First-principles data

## Sn3STe2 (P-3m1)
DFT-PBEsol results
mean linear thermal expansion coefficient at 300 K: 23.33 10⁻⁶/K
thermal expansion coefficient across the c axis at 300 K: 26.07 10⁻⁶/K
thermal expansion coefficient along the c axis at 300 K: 17.85 10⁻⁶/K
mean Grüneisen parameter at 300 K: 2.497
heat capacity at constant pressure at 300 K: 154.74 J/(mol K)
entropy at 298.15 K: 289.32 J/(mol K)

## Tm4IrHg3 intermetallic (P4/mmm)
a learned potential, quasi-harmonic to first order, at constant pressure, on a structure that the potential relaxed and DFT didn't results
heat capacity at constant pressure at 300 K by a learned potential: 201.6 J/(mol K)

## ScNi4H4 (I4/m)
PET-OMAD, quasi-harmonic to first order, at constant pressure (on a structure that the potential relaxed and DFT didn't) results
heat capacity at constant pressure at 300 K by a learned potential: 156.6 J/(mol K)

## Sc2Os3Al intermetallic (P63/mmc)
PBEsol, quasi-harmonic to first order, at constant pressure, with the electrons' part, if any results
heat capacity at constant pressure at 300 K by PBEsol: 145.8 J/(mol K)

## Mo2Zr3Ge3B (P63/mcm)
a learned potential, quasi-harmonic to first order, at constant pressure, on a structure that the potential relaxed and DFT didn't results
heat capacity at constant pressure at 300 K by a learned potential: 202.5 J/(mol K)

## layered CoLiO2
DFT-PBEsol results
mean linear thermal expansion coefficient at 300 K: 11.27 10⁻⁶/K
mean Grüneisen parameter at 300 K: 1.383
heat capacity at constant pressure at 300 K: 72.84 J/(mol K)
entropy at 298.15 K: 52.32 J/(mol K)
measured: linear thermal expansion coefficient 13 10⁻⁶/K (polycrystal, 95% dense, 323 to 673 K, dilatometry), heat capacity 71.56 J/(mol K) (298.15 K, adiabatic calorimetry), standard entropy 52.44 J/(mol K) (298.15 K, adiabatic calorimetry)

## LuPdAs (P-62m)
a learned potential, quasi-harmonic to first order, at constant pressure, on a structure that the potential relaxed and DFT didn't results
heat capacity at constant pressure at 300 K by a learned potential: 74.1 J/(mol K)

## Al3PAs2 (P3m1)
DFT-PBEsol results
lowest optical phonon at the zone centre (negative if imaginary): 65.32 cm⁻¹
mean linear thermal expansion coefficient at 300 K: 3.367 10⁻⁶/K
thermal expansion coefficient across the c axis at 300 K: 3.296 10⁻⁶/K
thermal expansion coefficient along the c axis at 300 K: 3.509 10⁻⁶/K
mean Grüneisen parameter at 300 K: 0.476
heat capacity at constant pressure at 300 K: 129.96 J/(mol K)

## A15 AuTa3 (Pm-3n)
PET-OMAD-S (machine-learned potential) results
lowest optical phonon at the zone centre (negative if imaginary): 71.47 cm⁻¹
mean linear thermal expansion coefficient at 300 K: 8.043 10⁻⁶/K
mean Grüneisen parameter at 300 K: 2.019
heat capacity at constant pressure at 300 K: 98.60 J/(mol K)
entropy at 298.15 K: 168.16 J/(mol K)

## LiPt intermetallic (P-6m2)
DFT-PBEsol results
entropy at 298.15 K: 56.86 J/(mol K)

## PrRhTl4Pb intermetallic (P4/mmm)
PBEsol, quasi-harmonic to first order, at constant pressure, with the electrons' part, if any results
heat capacity at constant pressure at 300 K by PBEsol: 179.9 J/(mol K)

## ordered Na1.5Li0.5Te (Pn-3m)
PET-OMAD-S (machine-learned potential) results
mean linear thermal expansion coefficient at 300 K: 45.94 10⁻⁶/K
mean Grüneisen parameter at 300 K: 2.128
heat capacity at constant pressure at 300 K: 78.39 J/(mol K)
entropy at 298.15 K: 122.46 J/(mol K)

## rock-salt NaF (Fm-3m), at 1.5 GPa
DFT-PBEsol results
mean linear thermal expansion coefficient at 300 K: 27.51 10⁻⁶/K
mean Grüneisen parameter at 300 K: 1.517
heat capacity at constant pressure at 300 K: 46.44 J/(mol K)
entropy at 298.15 K: 49.36 J/(mol K)
measured: NaF (Fm-3m) at ambient pressure: heat capacity 46.85 J/(mol K) (298 K), standard entropy 51.46 J/(mol K) (298.15 K); NaF (cubic, Fm-3m) at ambient pressure: linear thermal expansion coefficient 33.5 10⁻⁶/K (single crystal); NaF (rock salt, Fm-3m) at ambient pressure: Grüneisen parameter 1.499 (295 K, from expansion, bulk modulus, heat capacity)

## Sc3PtAu2 intermetallic (P-3m1)
PET-OMAD-S (machine-learned potential) results
mean linear thermal expansion coefficient at 300 K: 14.63 10⁻⁶/K
mean Grüneisen parameter at 300 K: 2.414
heat capacity at constant pressure at 300 K: 148.32 J/(mol K)
entropy at 298.15 K: 268.02 J/(mol K)

## RuB2 (ruthenium boride) (Fddd)
PET-OMAD-S (machine-learned potential) results
lowest optical phonon at the zone centre (negative if imaginary): 268.9 cm⁻¹
mean linear thermal expansion coefficient at 300 K: 3.950 10⁻⁶/K
mean Grüneisen parameter at 300 K: 1.026
heat capacity at constant pressure at 300 K: 51.33 J/(mol K)
entropy at 298.15 K: 39.03 J/(mol K)

## Li3LaSb2 (P-3m1)
r2SCAN, harmonic results
vibrational entropy at 298 K by r2SCAN: 195.0 J/(mol K)
lowest phonon among the waves that double the cell (negative if imaginary) by r2SCAN: 42 cm⁻¹
highest phonon at Γ without the LO shift by r2SCAN: 368 cm⁻¹
mean phonon frequency by r2SCAN: 193 cm⁻¹
zero-point energy by r2SCAN: 36.0 meV per atom
most imaginary phonon (negative, or 0 if there is none) by r2SCAN: 0 cm⁻¹

## Ba2Ge2Se5 (Pnma)
r2SCAN+rVV10, harmonic results
vibrational entropy at 298 K by r2SCAN: 377.1 J/(mol K)
lowest phonon among the waves that double the cell (negative if imaginary) by r2SCAN: 22 cm⁻¹
highest phonon at Γ without the LO shift by r2SCAN: 299 cm⁻¹
mean phonon frequency by r2SCAN: 126 cm⁻¹
zero-point energy by r2SCAN: 23.4 meV per atom
ratio of the lowest phonon gap's upper edge to its lower (1 if there is no gap) by r2SCAN: 1.1

## Na3ErCl6 (sodium erbium chloride) (Fddd)
r2SCAN+rVV10, harmonic results
ratio of the lowest phonon gap's upper edge to its lower (1 if there is no gap) by r2SCAN: 1
zero-point energy by r2SCAN: 28.5 meV per atom
vibrational entropy at 298 K by r2SCAN: 363 J/(mol K)

## BaHg2Sn2 (I4/mmm), temperature: 300
PET-MAD, anharmonic (SCPH), at 300 K, on a structure that the potential relaxed and DFT didn't results
volume at 300 K by SCPH in a learned potential: 30.76 Å³ per atom
vibrational entropy at 300 K by SCPH in a learned potential: 272.0 J/(mol K)

## ZnAlInSe4 (zinc aluminum indium selenide) (I-4)
PET-OMAD-S (machine-learned potential) results
mean linear thermal expansion coefficient at 300 K: 10.62 10⁻⁶/K
mean Grüneisen parameter at 300 K: 0.748
heat capacity at constant pressure at 300 K: 164.92 J/(mol K)
entropy at 298.15 K: 256.62 J/(mol K)

## ordered BeTe0.5S0.5 (P-4m2)
PET-OMAD-S (machine-learned potential) results
mean linear thermal expansion coefficient at 300 K: 9.970 10⁻⁶/K
mean Grüneisen parameter at 300 K: 1.184
heat capacity at constant pressure at 300 K: 39.86 J/(mol K)
entropy at 298.15 K: 42.64 J/(mol K)

## wurtzite ZnS (P63mc)
DFT-PBEsol results
lowest optical phonon at the zone centre (negative if imaginary): 69.06 cm⁻¹
mean linear thermal expansion coefficient at 300 K: 6.462 10⁻⁶/K
thermal expansion coefficient across the c axis at 300 K: 6.775 10⁻⁶/K
thermal expansion coefficient along the c axis at 300 K: 5.836 10⁻⁶/K
mean Grüneisen parameter at 300 K: 0.786
heat capacity at constant pressure at 300 K: 45.20 J/(mol K)
measured: linear thermal expansion coefficient 6.2 10⁻⁶/K (wurtzite 2H, 298 K, average coefficient); ZnS (phase not stated): Grüneisen parameter 0.75 (high-temperature value, thermal expansion); ZnS (sphalerite, F-43m): heat capacity 45.76 J/(mol K) (298.15 K)

## Al2In2Si3O10 (Fdd2)
r2SCAN+rVV10, harmonic, at constant volume results
harmonic heat capacity at 298 K by r2SCAN: 280 J/(mol K)

## diamond-cubic Ge (Fd-3m), at 6 GPa
PET-OMAD-S (machine-learned potential) results
mean linear thermal expansion coefficient at 300 K: 2.826 10⁻⁶/K
mean Grüneisen parameter at 300 K: 0.433
heat capacity at constant pressure at 300 K: 22.85 J/(mol K)
entropy at 298.15 K: 31.83 J/(mol K)
measured: Ge (Fd-3m) at ambient pressure: Grüneisen parameter 0.72 (298 K), heat capacity 22.5 J/(mol K) (historical 1886 measurement), standard entropy 31.09 J/(mol K) (298.15 K, evaluated compilation); Ge (diamond cubic, Fd-3m) at ambient pressure: linear thermal expansion coefficient 6 10⁻⁶/K (300 K)

## CsCl-type CdLa, at 1 gigapascals
DFT-PBEsol results
mean linear thermal expansion coefficient at 300 K: 9.245 10⁻⁶/K
mean Grüneisen parameter at 300 K: 1.016
heat capacity at constant pressure at 300 K: 51.24 J/(mol K)
entropy at 298.15 K: 103.68 J/(mol K)

## LaIO4 (Cc)
a learned potential, harmonic, on a structure that the potential relaxed and DFT didn't results
ratio of the lowest phonon gap's upper edge to its lower (1 if there is no gap) by a learned potential: 1.01
zero-point energy by a learned potential: 60.3 meV per atom
vibrational entropy at 298 K by a learned potential: 140.4 J/(mol K)

## zinc-blende BeSe
PBEsol, quasi-harmonic to first order, at constant pressure, with the electrons' part, if any results
heat capacity at constant pressure at 300 K by PBEsol: 39.8 J/(mol K)

## Cs4I3Cl (P4/mmm)
a learned potential, quasi-harmonic to first order, at constant pressure, on a structure that the potential relaxed and DFT didn't results
heat capacity at constant pressure at 300 K by a learned potential: 214.4 J/(mol K)

## Zr5Sn3B (zirconium tin boride) (P63/mcm)
PET-MAD, by thermodynamic integration results
melting point by a universal potential: 2410 K
heat of fusion by a universal potential: 415.8 kJ/mol
change of volume on melting by a universal potential: 9.0 %

## rutile-type RuO2
DFT-PBEsol results
mean linear thermal expansion coefficient at 300 K: 3.873 10⁻⁶/K
mean Grüneisen parameter at 300 K: 1.097
heat capacity at constant pressure at 300 K: 55.11 J/(mol K)
entropy at 298.15 K: 45.06 J/(mol K)
measured: linear thermal expansion coefficient 3.6 10⁻⁶/K (polycrystal, 293 K), heat capacity 56.5 J/(mol K) (298 K)

## AuSb2 (Pa-3), at 4 GPa
PET-OMAD-S (machine-learned potential) results
lowest optical phonon at the zone centre (negative if imaginary): 43.68 cm⁻¹
mean linear thermal expansion coefficient at 300 K: 7.438 10⁻⁶/K
mean Grüneisen parameter at 300 K: 1.341
heat capacity at constant pressure at 300 K: 73.26 J/(mol K)
entropy at 298.15 K: 129.57 J/(mol K)
measured: AuSb2 (Pa-3) at ambient pressure: heat capacity 76.02 J/(mol K) (298.15 K, adiabatic calorimetry), standard entropy 28.5 cal/(mol K) (298 K)

## Rb2C6I (P-3m1)
PET-MAD, harmonic (on a structure that the potential relaxed and DFT didn't) results
ratio of the lowest phonon gap's upper edge to its lower (1 if there is no gap) by a learned potential: 1
zero-point energy by a learned potential: 95.3 meV per atom
vibrational entropy at 298 K by a learned potential: 209.7 J/(mol K)
harmonic heat capacity at 298 K by a learned potential: 139.5 J/(mol K)